Simulation summary

When Ta4MoS8 (P-3m1) is calculated with r²SCAN+rVV10, the calculated VBM–CBM gap is 0.00 eV.
We ran LDA on Hg2Zn2S3Te (R3m) and found that its calculated VBM–CBM gap is 0.00 eV.
We ran HSE03 on the (001) facet of GdNbO4 (P2/c) (10.6 Å film) and found that its calculated VBM–CBM gap is 4.80 eV. Measurements on bulk GdNbO4 (monoclinic fergusonite, C2/c) find a band gap of 4.93 eV (powder, UV-vis diffuse reflectance).
We ran HSE06 on Na2CdMnCl6 (R3) and found that its calculated VBM–CBM gap is 4.23 eV.
We ran OFR2 on LaAuO2 (P63/mmc) and found that its calculated VBM–CBM gap is 2.60 eV.
We ran BLYP on B2 HfRu (Pm-3m) (-1.5% uniaxial strain along [111]) and found that its calculated VBM–CBM gap is 0.00 eV.
We ran DD-RSH-CAM on CsBeBrCl2 (Cc) and found that its calculated VBM–CBM gap is 8.50 eV.
When Ag2Te (Pmmn) is calculated with HSE06, the calculated VBM–CBM gap is 0.10 eV. As measured, Ag2Te (P21/c) has a band gap of 0.03 eV (p-type sample, from transport analysis assuming acoustic phonon scattering (r = 0)).